First-principles data

We ran rev-vdW-DF2 on Ag2SeO3 (P3, No. 143) and found that its theoretical band gap is 1.60 eV. When Ag2SeO3 (P21/c) is measured, the band gap is 3.72 eV (powder, diffuse reflectance).
We ran HSE06 on HgReO4 (P-1) and found that its theoretical band gap is 3.54 eV.
We ran LDA on wurtzite GaN (P63mc) (-0.75% biaxial strain in the (0001) plane) and found that its theoretical band gap is 2.19 eV. Experiment gives unstrained GaN (hexagonal, P63mc) a band gap of 3.4 eV.
We ran LDA on PbHCl (P4/nmm, No. 129) (on the lattice of PbFCl) and found that its theoretical band gap is 1.55 eV.
We ran DD-r²SCANH on B4P2O11 (C2, No. 5) and found that its theoretical band gap is 11.72 eV.
We ran r²SCAN+rVV10 on K2B4O7 (P-1) and found that its theoretical band gap is 5.08 eV.
We ran GW (G0W0@PBE) on rutile GeO2 (P42/mnm, No. 136) and found that its theoretical band gap is 3.63 eV. Measurements on it find a band gap of 4.68 eV (rutile, 10 K, optical absorption).
When KNa2In2As3 (P-4m2, No. 115) is calculated with HSE06, the theoretical band gap is 0.39 eV.
When cubic Y2O3 (Ia-3) is calculated with evGW0, the theoretical band gap is 6.44 eV. As measured, it has a band gap of 5.6 eV (approximate).
We ran PBE0@PBE on wurtzite LiF (-2% biaxial strain in the (11-20) plane) and found that its theoretical band gap is 10.68 eV. As measured, unstrained LiF (Fm-3m) has a band gap of 13.6 eV (direct, at zone centre).
We ran HSEsol on AgBeSi3P5 (P1, No. 1) and found that its theoretical band gap is 1.66 eV.
We ran PBEsol on wurtzite ZnS (P63mc, No. 186) and found that its theoretical band gap is 2.16 eV. Experiment gives it a band gap of 3.91 eV (2H, 2 K, gap at Gamma).
When zinc blende CdTe (F-43m, No. 216) is calculated with HSE06, the theoretical band gap is 1.33 eV. In the lab, CdTe (F-43m) shows a band gap of 1.5 eV (bulk).
We ran WC on AlBN2 (P-4m2) and found that its theoretical band gap is 2.97 eV.
We ran HSEsol on MgCdSiS4 (I-4, No. 82) and found that its theoretical band gap is 3.60 eV.
When Cu2MgS2 (P-3m1, No. 164) is calculated with DD-r²SCANH with spin-orbit coupling, the theoretical band gap is 2.33 eV.
We ran r²SCAN on KNi2S3 (P-3m1, No. 164) and found that its theoretical band gap is 0.73 eV.
We ran LDA on AlB2N2P (P3m1, No. 156) (-3% biaxial strain in the (0001) plane, other dimensions held) and found that its theoretical band gap is 0.00 eV.
We ran HSE06 on RbSO3Br (P-3m1, No. 164) and found that its theoretical band gap is 5.39 eV.
We ran GW (G0W0@PBE) on B4 MgSe and found that its theoretical band gap is 4.08 eV. In the lab, MgSe (zincblende, F-43m) shows a band gap of 4.0 eV.
We ran r²SCAN on YSc2Te3 (P63/mmc, No. 194) and found that its theoretical band gap is 0.00 eV.
When TiCoNi2Al2 (P3m1, No. 156) is calculated with r²SCAN, the theoretical band gap is 0.00 eV.
When ThTe2I2 (P-1, No. 2) is calculated with vdW-DF3-opt2, the theoretical band gap is 1.17 eV.
When KCaF3 (R3c) is calculated with r²SCAN+rVV10, the theoretical band gap is 7.49 eV. As measured, KCaF3 (Pnma) has a band gap of 10.86 eV.
When zinc blende SiGe (-1.6% biaxial strain in the (001) plane) is calculated with HSE06@PBE, the theoretical band gap is 0.90 eV. Experimentally, Si0.5Ge0.5 (alloy, amorphous) has an optical gap of 1.45 eV (film, hydrogenated a-Si,Ge:H, about 50 at.% Ge, glow discharge, Tauc plot).
When metacinnabar (HgS) is calculated with HSE06, the theoretical band gap is 0.00 eV. When HgS (F-43m) is measured, the optical gap is 0.54 eV (film, absorption edge from transmission and reflection).
We ran HSE06@PBE on BeTe (F-43m, No. 216) (+1.5% biaxial strain in the (001) plane) and found that its theoretical band gap is 2.39 eV. Measurements on unstrained BeTe (zinc blende, F-43m) find a band gap of 2.8 eV (300 K, indirect, optical reflection).
When ZB InP (-1.2% uniaxial strain along [110]) is calculated with HSE06@PBE, the theoretical band gap is 1.31 eV. When unstrained InP (zincblende, F-43m) is measured, the band gap is 1.34 eV (300 K, direct).
When MnCr2V3O6(OH)6 (P1, No. 1) is calculated with r²SCAN+U+rVV10, the theoretical band gap is 0.71 eV.
We ran DD-r²SCANH with spin-orbit coupling on LiBiO2 (P2/c, No. 13) and found that its theoretical band gap is 4.06 eV.
We ran r²SCAN on cubic perovskite RbZnF3 (Pm-3m, No. 221) and found that its theoretical band gap is 4.60 eV.
When Tl2Ag2TeS (P21/m, No. 11) is calculated with HSE06, the theoretical band gap is 1.05 eV.